{"compound": "Mg3ScS4", "space_group": "I4/mmm", "method": "r2SCAN", "field gradient Vzz (Sc) [×10²¹ V/m²]": 1.00, "field gradient's asymmetry (Sc)": 0.00, "quadrupole coupling size (Sc) [MHz]": 5.32, "highest NQR line (Sc) [MHz]": 1.14}
{"compound": "CsTcO4", "space_group": "Pnma", "method": "r2SCAN", "electrons per atom (filled shells, Cs 5p)": 6.0, "band centre from the valence band top (filled shells, Cs 5p) [eV]": -4.95, "electrons per atom (filled shells, Tc 4d)": 4.2, "band centre from the valence band top (filled shells, Tc 4d) [eV]": -3.74, "electrons per atom (filled shells, O 2p)": 4.7, "band centre from the valence band top (filled shells, O 2p) [eV]": -1.42}
{"compound": "C13SbN2H11Br2", "space_group": "Cm", "method": "r2SCAN+rVV10 shifted to the HSE06 gap", "onset of direct absorption at 1 per μm [eV]": 2.98, "computed onset above band gap [eV]": 0.11, "onset of direct absorption at 10 per μm [eV]": 3.03, "direct absorption at 589 nm [per μm]": 0.00, "efficiency of an ideal solar cell 0.5 μm thick by direct absorption [%]": 4.0}
{"compound": "Na2Mn2(C2O4)3·2H2O", "space_group": "P21/c", "method": "r2SCAN+U+rVV10", "net moment [μB/atom]": 0.00}
{"compound": "Rb4Ca3Cl10", "space_group": "I4/mmm", "method": "r2SCAN+rVV10 shifted to the HSE06 gap", "refractive index at long wavelengths": 1.61, "electronic permittivity": 2.58, "refractive index at 589 nm": 1.63, "birefringence at long wavelengths": 0.003, "birefringence at 589 nm": 0.003, "Abbe number": 47}
{"compound": "2H-tungsten disulfide (0001) surface", "space_group": "P63/mmc", "system": "terminated by S over W, from the bulk band edges", "method": "HSE06", "surface ionization energy [eV]": 5.46, "observed": "WS2 (R3m): surface ionisation energy = 5.74 eV (film, 1 layer)"}
{"compound": "SrGa2As2", "space_group": "P2/m", "method": "HSE06", "computed band gap [eV]": 0.83}
{"compound": "Sc6P2SbAs3", "space_group": "Cm", "method": "r2SCAN", "energy of formation [eV/atom]": -1.55}
{"compound": "La10In3Sb3", "space_group": "P-62m", "system": "neutral In interstitial, 32-atom cell, from the pure elements", "method": "PBEsol", "defect formation energy [eV]": -1.10}
{"compound": "m-hafnium oxide", "system": "Al at the Hf position complexed with In at the Hf position", "method": "HSE06", "remark": "the host may rearrange around Al_Hf–In_Hf(0)", "net spin moment (charge 0) [μB]": 0}
{"compound": "wurtsalt ZnZrN2 (11-20) surface", "system": "6.5 Å slab", "method": "HSE06", "computed band gap [eV]": 3.25}
{"compound": "TiPt6Zn", "space_group": "P4/mmm", "method": "r2SCAN", "shear modulus [GPa]": 97.7, "Young's modulus [GPa]": 259, "Poisson ratio": 0.32, "density [g/cm³]": 17.9, "hydrostatic bulk modulus [GPa]": 247, "universal anisotropy index": 0.24}
{"compound": "ordered In0.6Ga0.2Al0.2P", "space_group": "Cm", "system": "under 2 GPa pressure", "method": "PBEsol", "remark": "doubtful", "mean electronic relative permittivity": 10.26, "long-wavelength refractive index (mean over directions)": 3.202}
{"compound": "K2Ca(CO3)2", "space_group": "R-3m", "method": "r2SCAN+D4", "elastic constant C33 [GPa]": 55.8, "elastic constant C44 [GPa]": 13.3, "elastic constant C66 [GPa]": 44.9}
{"compound": "ZrNb3Mn8 (001) surface", "space_group": "P-4m2", "method": "r2SCAN", "surface energy [J/m2]": 2.34}
{"compound": "In3Te", "space_group": "Pmmn", "method": "r2SCAN+rVV10", "band centre from the Fermi level (filled shells, Te 5p) [eV]": -2.88}
{"compound": "Ni5O4(AsO4)2", "space_group": "P-1", "method": "r2SCAN", "remark": "the magnetic order is undecided", "net moment [μB/atom]": 0.06}
{"compound": "Cs2KInCl6 (110) surface", "space_group": "Fm-3m", "system": "11.5 Å slab", "method": "HSEsol+SOC", "computed smallest direct gap [eV]": 4.749}
{"compound": "TbNiAl", "space_group": "P-62m", "method": "r2SCAN", "shear modulus [GPa]": 39.5, "Young's modulus [GPa]": 104, "Poisson ratio": 0.32, "density [g/cm³]": 7.53, "hydrostatic bulk modulus [GPa]": 97.4, "universal anisotropy index": 0.74}
{"compound": "YAl3Ge3", "space_group": "R-3", "method": "r2SCAN", "resistivity times mean free path along worst axis [×10⁻¹⁶ Ω m²]": 119}
{"compound": "KAgO(110) covered by ZrPtGe(001)", "method": "r2SCAN+rVV10", "remark": "this method failed a lab check: work of separation", "work of separation [J/m²]": 1.13}
{"compound": "RbYZnS3", "space_group": "Cmcm", "method": "r2SCAN+rVV10", "energy of formation [eV/atom]": -1.77}
{"compound": "ordered W0.5Mo0.5Te1.5Se0.5", "space_group": "P-6m2", "method": "r2SCAN+rVV10 shifted to the HSE06 gap", "computed onset above band gap [eV]": 0.74, "onset of direct absorption at 10 per μm [eV]": 1.66, "direct absorption at 589 nm [per μm]": 34, "efficiency of an ideal solar cell 0.5 μm thick by direct absorption [%]": 11.4}
{"compound": "PtAg8Au2", "space_group": "Immm", "method": "r2SCAN", "interband ε2 (0.5 eV)": 72, "interband ε2 (0.75 eV)": 56, "interband ε2 (1 eV)": 30, "interband ε2 (1.25 eV)": 16, "interband ε2 (1.5 eV)": 11, "interband ε2 (2 eV)": 9.0}